First-principles data

## anticotunnite Li2O, N substitutional on O (NO)
HSE results
trap level Et − Ev (+2/+1): 1.15 eV
trap depth Ec − Et (+2/+1): 6.34 eV
trap level Et − Ev (+1/0): 1.24 eV
donor ionization energy (+1/0): 6.25 eV
acceptor ionization energy (0/-1): 2.51 eV
trap depth Ec − Et (0/-1): 4.98 eV

## Y2Ni7 (R-3m)
r²SCAN results
number of 4d electrons per yttrium atom in filled states: 2.3
DOS-weighted average of E − EF over occupied Y 4d states: -2.71 eV
number of 3d electrons per nickel atom in filled states: 8.8
DOS-weighted average of E − EF over occupied Ni 3d states: -1.97 eV

## YPdIn (P-62m)
GGA-PBEsol results
mean density of states in a window of roughly ±0.2 eV centred on EF: 0.686 states/eV per atom

## Pt7InSi2 (I4/mmm)
r²SCAN results
electric field gradient Vzz at In: 1.75 ×10²¹ V/m²
electric field gradient asymmetry η at the indium nucleus: 0.00
magnitude of the In quadrupole coupling constant: 32.6 MHz
highest ν_NQR(In): 5.44 MHz
electric field gradient Vzz at Si: 0.41 ×10²¹ V/m²
electric field gradient asymmetry η at the silicon nucleus: 0.00

## AgHgInF6 (P42nm)
r²SCAN results
number of 5p electrons per indium atom in filled states: 0.5
normalized first moment of the occupied In 5p projected density of states about the VBM: -4.91 eV
number of 2p electrons per fluorine atom in filled states: 5.6
normalized first moment of the occupied F 2p projected density of states about the VBM: -4.13 eV

## Co2Pd (Pnma)
r²SCAN results
number of 3d electrons per cobalt atom in filled states: 7.7
DOS-weighted average of E − EF over occupied Co 3d states: -2.70 eV
number of 4d electrons per palladium atom in filled states: 9.3
DOS-weighted average of E − EF over occupied Pd 4d states: -3.70 eV

## Pb2La15Ga2Al13O48 (R3)
r²SCANh results
theoretical band gap with SOC: 4.57 eV
D_calc: 6.96 g/cm^3
decomposition energy ΔEd (compound minus competing phases): 37 meV/atom

## ZrRhAs (F-43m)
r²SCAN results
theoretical bandgap: 1.5 eV

## Li8TiO6 (P63cm), temperature: 300
HSE results
lattice contribution to the thermal conductivity at room temperature, maximum over all directions (Boltzmann transport, HSE06): 5.97 W/m-K
isotropic average of κl at room temperature in the absence of isotopic disorder (HSE06 Boltzmann transport calculation): 6.02 W/m-K
relative weight of the four-phonon channel in the scattering of phonons that carry heat, from HSE06-based Boltzmann transport at room temperature: 6.5 %
cutoff MFP giving half of the total lattice thermal conductivity at room temperature by the BTE with the HSE06 hybrid functional: 25.3 nm
lattice thermal conductivity κa at room temperature (Boltzmann transport, HSE06 hybrid functional): 5.97 W/m-K
b-axis lattice thermal conductivity at room temperature (HSE06, phonon BTE): 5.97 W/m-K

## Pt2In3 (P-3m1)
r²SCAN results
bulk modulus B: 128 GPa

## TaS2 (R-3m), -2.4% biaxial strain in the (0001) plane
r²SCAN+rVV10 results
average volume per atom: 19 Å³ per atom
observed: unstrained TaS2 (Fmm2): volume 35.06 Å³/atom (diffraction)

## wadeite-type Rb2TiSi3O9 (10-10) surface, half a layer of O termination above O, from the bulk band edges
r²SCAN results
E_vac − E_CBM: 2.7 eV

## ordered Hg0.4Zn0.6S0.2Se0.8 (R3m), +2.4% equibiaxial strain in (11-20)
GGA-PBEsol results
total energy per atom referenced to zero strain: 8.727 meV/atom
average in-plane normal stress (+ tensile, − compressive): 2.393 GPa

## Ca3Al2Ge2 (Immm), free holes
HSE06 + spin-orbit coupling results
Seebeck coefficient at 600 K and a carrier concentration of 1e+18 cm⁻³: -2 μV/K
Seebeck coefficient at 600 K and a carrier concentration of 1e+19 cm⁻³: -2 μV/K
Seebeck coefficient at 600 K and a carrier concentration of 1e+20 cm⁻³: -2 μV/K
Seebeck coefficient at 600 K and a carrier concentration of 1e+21 cm⁻³: -6 μV/K

## SrPuI4 (C2/m)
r²SCAN+rVV10 results
absolute local spin moment on Pu including SOC: 5.42 μ_B
spin contribution to the total magnetic moment with SOC: 5.86 μB per formula unit

## SrSn4Se8 (R-3m)
r²SCAN+rVV10 results
root-mean-square displacement of strontium along the c axis at 298 K: 0.115 angstrom
square root of the mean-square displacement (MSD) of Sr along an axis normal to c at 298 K: 0.162 angstrom
root-mean-square displacement of tin along the c axis at 298 K: 0.165 angstrom
square root of the mean-square displacement (MSD) of Sn along an axis normal to c at 298 K: 0.107 angstrom
root-mean-square displacement of selenium along the c axis at 298 K: 0.146 angstrom
square root of the mean-square displacement (MSD) of Se along an axis normal to c at 298 K: 0.127 angstrom

## NpGe2F8 (C2/m)
r²SCAN+rVV10 shifted to the HSE06 gap results
n(0): 1.72
electronic contribution to the dielectric constant: 2.94
optical constant n at 589 nm: 1.75
long-wavelength Δn: 0.029
birefringence (λ = 589 nm): 0.030
νd: 28

## a-Nb0.65La0.18Bi0.12Si0.05O2.175
r²SCAN+rVV10 results
remark: a learned potential made the glass
specific heat capacity in the harmonic approximation at 100 K: 0.181 J/(g K)
specific heat capacity in the harmonic approximation at 150 K: 0.263 J/(g K)
specific heat capacity in the harmonic approximation at 200 K: 0.325 J/(g K)
specific heat capacity in the harmonic approximation at 250 K: 0.372 J/(g K)
specific heat capacity in the harmonic approximation at room temperature: 0.406 J/(g K)
specific heat capacity in the harmonic approximation at 400 K: 0.452 J/(g K)

## Y2Pd3Ge4 (Cmce)
r²SCAN results
average volume per atom: 18 Å³ per atom

## Sr2BN2F (Pnma), F on N's site, site 4c at 0.32 0.25 0.73, in the growth that favours it most
r²SCAN with HSE06 band edges results
remark: further charges may be stable
formation energy at the VBM for charge state +2: 0.04 eV
formation energy at the VBM for charge state +1: 1.01 eV
formation energy at the VBM for charge state 0: 1.71 eV

## GaAl4P4N (P1)
GGA-PBEsol results
hole effective mass mh* harmonically averaged over directions: 0.419 m0
G_VRH: 53.62 GPa
VRH-averaged elastic modulus E: 136.6 GPa
maximum zone-centre phonon frequency ω_max of the modelled cell: 612.7 cm⁻¹
formation energy referenced to the I-4 phases of GaAl4P5 and GaAl4N5: 81.39 meV/atom
ν (Hill average): 0.274

## cubic RbClO4 (F-43m)
r²SCAN results
remark: has imaginary modes; without LO-TO splitting
highest phonon wavenumber at q = 0 (without LO–TO splitting): 1104 cm⁻¹

## Ru2Pt (P-6m2)
GGA-PBEsol results
mean density of states in a window of roughly ±0.2 eV centred on EF: 1.024 states/eV per atom

## Hf5NbCo4 (P4/mmm)
r²SCAN results
average volume per atom: 17 Å³ per atom